{"formula": "TlCdScF6", "sg": "Imma", "xc": "DFT (r2SCAN)", "energy above hull [meV/atom]": 56, "cohesive energy [eV/atom]": 4.50, "density [g/cm³]": 4.72, "formation energy with spin-orbit coupling [eV/atom]": -3.089}
{"formula": "NiAs2O4", "sg": "P4_2/mbc", "xc": "r2SCAN+U", "largest altermagnetic splitting [eV]": 0.16, "lead of the best altermagnetic order over the best other [meV per magnetic atom]": 3.0}
{"formula": "Y2Mg3Au9", "sg": "C222", "xc": "DFT (r2SCAN)", "states at Fermi level with spin-orbit coupling [per eV per atom]": 0.41}
{"formula": "MgFe4Pt5", "sg": "P4/mmm", "xc": "r2SCAN + SOC", "spin magnetisation [T]": 1.19}
{"formula": "CrTaO4", "sg": "Cmmm", "xc": "r2SCAN+U shifted to the HSE06 gap", "calculated onset above band gap [eV]": 1.18, "onset of direct absorption at 10 per μm [eV]": 4.58, "direct absorption at 589 nm [per μm]": 0.00, "efficiency of an ideal solar cell 0.5 μm thick by direct absorption [%]": 0.3}
{"formula": "PaTaVO6", "sg": "P-31c", "xc": "r2SCAN+U", "electron density of states mass [m_e]": 32, "effective density of conduction states at 300 K [per cm³]": 4.6e+21, "distance to the next conduction band of its spin [eV]": 0.00, "hole mass [m_e]": 30, "hole density of states mass [m_e]": 22, "effective density of valence states at 300 K [per cm³]": 2.6e+21}
{"formula": "K2LiGaF6", "sg": "Fm-3m", "case": "Vac_Ga center", "xc": "r2SCAN with HSE06 band edges", "zero phonon line (electron capture at charge -2) [eV]": 3.86, "relaxation energy (electron capture at charge -2) [eV]": 2.81, "mean phonon energy (electron capture at charge -2) [meV]": 47, "lower bound on the Huang Rhys factor (electron capture at charge -2)": 59.8, "classical barrier to nonradiative capture (electron capture at charge -2) [eV]": 0.10, "emission peak if radiative (electron capture at charge -2) [eV]": 1.05}
{"formula": "TlCdSbS3", "sg": "Pmn2_1", "xc": "DFT (r2SCAN)", "density [g/cm³]": 5.08, "energy above competing phases [meV/atom]": 27, "cohesive energy [eV/atom]": 2.95}
{"formula": "CaYRh2Zn", "sg": "Imm2", "xc": "DFT (r2SCAN)", "resistivity times mean free path along worst axis [×10⁻¹⁶ Ω m²]": 21.0}
{"formula": "CaBi2O6(11-21) surface", "sg": "P-31m", "xc": "DFT (r2SCAN)", "surface energy [J/m2]": 0.78}
{"formula": "Sr6YRh(BO3)6", "sg": "R-3", "case": "at T = 600 K", "xc": "DFT (r2SCAN)", "median free path (heat carriers) [nm]": 10, "median speed (heat carriers) [km/s]": 3.0, "median lifetime (heat carriers) [ps]": 2.7}
{"formula": "NaAlTe2", "sg": "I4/mcm", "xc": "diffusion Monte Carlo on cohesion (with LDA's fixed nodes, against r2SCAN+rVV10)", "correction by diffusion Monte Carlo to the cohesive energy [eV per atom]": -0.08}
{"formula": "Y3Rh4Sn4", "sg": "Immm", "xc": "DFT (r2SCAN)", "states at the Fermi level per eV per atom of its element (Y 4d)": 0.58, "states at the Fermi level per eV per atom of its element (Rh 4d)": 0.48, "states at the Fermi level per eV per atom of its element (Sn 5s)": 0.025, "states at the Fermi level per eV per atom of its element (Sn 5p)": 0.39}
{"formula": "K2NaInP2", "sg": "Ibam", "case": "at T = 300 K", "xc": "r2SCAN+rVV10", "cubic forces at classical thermal displacements percent of harmonic": 23, "four phonon percent of heat carrying phonons scattering": 10, "tunnelling percent of conductivity": 7}
{"formula": "fluorite-type LaH2", "sg": "Fm-3m", "xc": "DFT (r2SCAN)", "nearest neighbours (La–H) [Å]": 2.45}
{"formula": "rocksalt RbF", "case": "at the r2SCAN geometry", "observed": "optical gap 9.5 eV (lowest absorption peak)", "xc": "HISS", "calculated band gap [eV]": 8.67}
{"formula": "a-Al0.52Ca0.35Si0.13O1.39", "xc": "r2SCAN+rVV10", "remark": "a learned potential made the glass", "density [g/cm³]": 2.89}
{"formula": "LaTi2FeO6", "sg": "R3", "case": "neutral Fe vacancy, 40-atom cell", "xc": "DFT (r2SCAN)", "mean outward shift of the defect site's first shell of neighbours [Å]": 0.169, "largest shift of a host atom [Å]": 0.232}
{"formula": "MnRuRhAl", "sg": "F-43m", "xc": "r2SCAN + SOC", "orbital moments (spins along [110], Ru) [μB]": -0.008, "orbital moments (spins along [110], Rh) [μB]": 0.003}
{"formula": "ScMoO2", "sg": "C2/c", "xc": "r2SCAN+U", "elastic constant (C44) [GPa]": 80.6, "elastic constant (C55) [GPa]": 44.6, "elastic constant (C66) [GPa]": 38.0, "elastic constant (C15) [GPa]": 32.1, "elastic constant (C25) [GPa]": 5.9, "elastic constant (C35) [GPa]": -13.1}
{"formula": "B2 RuGa", "sg": "Pm-3m", "case": "(221) surface", "xc": "r2SCAN+rVV10", "work function [eV]": 4.84}
{"formula": "InAl4P4Sb", "sg": "R3m", "xc": "PET-OMat-S (machine-learned potential)", "elastic constant C44 [GPa]": 32.26, "Poisson's ratio (Hill average)": 0.275, "Vickers hardness (empirical estimate) [GPa]": 5.388, "longitudinal speed of sound in a polycrystal [km/s]": 5.901, "transverse speed of sound in a polycrystal [km/s]": 3.287, "elastic Debye temperature [K]": 380.2}
{"formula": "Rh5PtGa4", "sg": "P4/mmm", "xc": "DFT (r2SCAN)", "absorption of a small sphere in water (400 to 700 nm) [μm²/μm³]": 16, "absorption of a small sphere in water (700 to 1350 nm) [μm²/μm³]": 5.6}
{"formula": "BeSe (111)A [F-43m] with a WTe2 (001) [Pmn2_1] overlayer, lattice match 2", "xc": "r2SCAN+rVV10 with HSE06 band edges", "remark": "this method failed a lab check: a barrier's change between two metals on one substrate", "electron barrier [eV]": 2.95, "hole barrier [eV]": 0.387}